Calculated properties

1. CaNd3Te4 (R-3m, #166): r2SCAN difference in reflectivity between polarization directions at a wavelength of 555 nm 1 points
2. SrCuScSeS2 (Cmcm, #63), conduction electrons: r2SCAN + SOC (remark: The undoped crystal's own electrons and holes change the coefficient by 10 μV/K or more up to 10¹⁸ per cm³ at 900 K, and the second set's often at heavier doping and lower temperature too. Those values hang on the gap, and on giving electrons and holes the same relaxation time. r2SCAN usually makes a gap too narrow. HSE06 gives these bands a gap of 1.68 eV) 600 K Seebeck coefficient when doped to 1e+18 carriers per cubic centimeter -601 μV/K, 600 K Seebeck coefficient when doped to 1e+19 carriers per cubic centimeter -403 μV/K, 600 K Seebeck coefficient when doped to 1e+20 carriers per cubic centimeter -215 μV/K, 600 K Seebeck coefficient when doped to 1e+21 carriers per cubic centimeter -77 μV/K
3. βII-lithium cobalt silicate: HSE06 largest unsigned sphere-projected magnetic moment among cobalt sites 2.53 μ_B
4. Co2FeGa (Fm-3m), (110) surface, ending in Co2FeGa over Co2FeGa: r2SCAN surface relaxation Δz of the outer Fe atoms (relative to the slab center, outward positive) -0.09 Å, surface relaxation Δz of the outer Co atoms (relative to the slab center, outward positive) 0.00 Å, surface relaxation Δz of the outer Ga atoms (relative to the slab center, outward positive) 0.10 Å
5. Ag2PbMnBr8 (P2/m, #10): HSE06 largest unsigned sphere-projected magnetic moment among manganese sites 4.51 μ_B, largest unsigned sphere-projected magnetic moment among silver sites 0.23 μ_B, largest unsigned sphere-projected magnetic moment among bromine sites 0.21 μ_B
6. CuAl3As2Se2 (P-4m2): r2SCAN clamped-ion dielectric permittivity ε(∞) 7.60, lattice contribution to the permittivity ε_latt 2.01, index of refraction 2.76, optical birefringence 0.035, reflectivity below the band gap 0.219, high-frequency polarizability α_∞ 29.2 Å³ per formula unit
7. trigonal SrSb2O6(11-20)/rhombohedral MoS2(0001) heterostructure: r2SCAN+rVV10 with HSE06 band edges valence band discontinuity ΔE_v (positive if higher in SrSb2O6) -2.90 eV, conduction band discontinuity ΔE_c (positive if higher in SrSb2O6) 0.54 eV
8. NaLiZrF6 (P312): PET-MAD-S 1.6 (machine-learned potential) lowest zone-center optical phonon frequency (negative if imaginary) 98.77 cm^-1
9. HfMoWN3 (Imm2, #44): PBEsol+DMFT largest paramagnetic-state d-shell local moment at long times 0.170 μ_B, largest instantaneous d-shell magnetic moment 1.681 μ_B, ratio of the quasiparticle effective mass to the band mass 1.090
10. Sr5In (C2/m): r2SCAN d_NN(Sr–In) 3.46 Å, shortest Sr–Sr distance 3.97 Å
11. brownmillerite Sr2Co2O5 (Ima2, #46): HSE06+D3 (remark: in its own antiferromagnetic order) magnetic moment 0.00 Bohr magnetons per atom
12. Pd3Cu2Sb (Cmmm, #65): PET-MAD-S 1.6 (machine-learned potential) θ_D from elastic constants 277.1 K
13. HfFe5S6 (P-31m, #162): PBEsol (remark: not the ground state) V/N 13.2 Å^3/atom
14. ordered Hf0.5Zr0.5O2 (Pc, #7), defect pair of a C substitutional on O and a La substitutional on Zr (C(O)–La(Zr)), ordered alloy phase: r2SCAN (remark: the host may rearrange around C_O–La_Zr(+3)) (+1/+3) thermodynamic transition level above the valence band edge 2.01 eV
15. Pr3Au3Sb4 (I-43d, #220), for T = 300 K: r2SCAN+rVV10 cutoff frequency for 50% of the phonon heat transport in 100 nm grains 35 cm^-1, cutoff frequency for 90% of the phonon heat transport in 100 nm grains 94 cm^-1
16. Ru(10-11)/single-layer ZrS3 contact: r2SCAN+rVV10 with HSE06 band edges (remark: the sheet didn't stay whole; this method failed a lab check: a barrier's change between two contacts, against spectra) n-type Schottky barrier height 0.128 eV, p-type Schottky barrier height 1.896 eV
17. AgVTeO6 (P-31c, #163): HSE06 + SOC ratio of electrical conductivity to relaxation time at 600 K without doping 0.00029 ×10¹⁸ per Ω m s, ratio of electrical conductivity to relaxation time at 900 K without doping 0.016 ×10¹⁸ per Ω m s
18. monoclinic hafnia (P21/c, #14), defect pair of an Al substitutional on Hf and a Ba substitutional on Hf (Al(Hf)–Ba(Hf)): HSE06 binding energy E_b for (Al(Hf)–Ba(Hf))⁻³ from Al(Hf)⁻¹ + Ba(Hf)⁻² (> 0 is attractive) 0.58 eV
19. NaSbF6 (Fm-3m): r2SCAN V/N 18.0 Å^3/atom; vs experiment: volume 17.13 Å³/atom (diffraction)
20. Ta10NbV (C2/m): PBEsol N(E) within ~0.4 eV of E_F 1.358 states/eV per atom, arithmetic mean of the Voigt and Reuss shear moduli 62.82 GPa, polycrystalline Young's modulus (Hill) 170.9 GPa, Poisson's ratio (Hill) 0.361, polycrystalline longitudinal sound velocity 4.290 km s⁻¹, v_t (polycrystal) 2.003 km s⁻¹
21. Ca2Mg3Rh (R-3m): r2SCAN magnetic moment 0.18 Bohr magnetons per atom
22. AuSn2SiAs3 (P1, #1): r2SCAN+rVV10 magnetic moment 0.00 Bohr magnetons per atom
23. Y3RhAg2 (P-3m1, #164): r2SCAN C11 124 GPa, C12 73.4 GPa, C13 61.7 GPa, C33 127 GPa, C44 30.9 GPa, C14 0.1 GPa
24. RaSbO2Br (Cmcm, #63): r2SCAN shifted to the HSE06 gap energy at which direct absorption first reaches 1 per micrometre 4.39 eV, theoretical onset energy in excess of the band gap E_g 0.79 eV, energy at which direct absorption first reaches 10 per micrometre 5.16 eV, optical absorption coefficient for vertical transitions at a wavelength of 589 nm 0.00 per μm, ideal PCE at 0.5 μm absorber thickness (direct transitions only) 0.1 %
25. Sr2CuAu6Al (C2/m, #12): r2SCAN principal EFG component V_zz at the Sr site 2.20 ×10²¹ V/m², EFG asymmetry parameter η at the Sr site 0.18, Sr quadrupolar coupling magnitude 16.2 MHz, highest Sr NQR frequency 2.70 MHz, principal EFG component V_zz at the Cu site -4.23 ×10²¹ V/m², EFG asymmetry parameter η at the Cu site 0.69
26. ScTi2VO6 (P1, #1): HSE06 theoretical E_gap 1.71 eV
27. barium hexaboride (BaB6) (Pm-3m, #221), (1 1 1) surface, terminated by 3 B over Ba: r2SCAN surface relaxation Δz of the outer B atoms (relative to the slab center, outward positive) -0.26 Å
28. MoRu3 (P63/mmc, #194): r2SCAN elastic compliance sum S11 + S12 at 0 K 1.62 1/TPa, S13 at 0 K -0.52 1/TPa, S33 at 0 K 1.99 1/TPa
29. hexagonal yttrium indium oxide (P63cm, #185), O interstitial (O(i)): r2SCAN with HSE06 band edges zero-phonon line (ZPL) for hole capture at q = -1 2.14 eV, classical barrier for nonradiative hole capture in charge state -1 0.02 eV
30. Cu2Ge (I4/mmm, #139): r2SCAN average QTAIM atomic volume of Cu 12.1 Å3, average QTAIM atomic volume of Ge 15.4 Å3
31. BaPbHf2O6 (Amm2), Sb substituting for Pb, 1 in 4: HSE06 theoretical widest gap in the density of states around E_F 2.981 eV, theoretical ε(lowest unoccupied) − ε(highest occupied) 1.651 eV, net spin magnetization integrated over the cell 1 μ_B, maximum local spin moment 0.169 μ_B
32. Hg2Sn2Bi3As (C2, #5): rSCAN (remark: doubtful: it includes the strain energy of another functional's geometry) alloy formation enthalpy from the I-42d parent compounds HgSnAs2 and HgSnBi2 2.885 meV atom⁻¹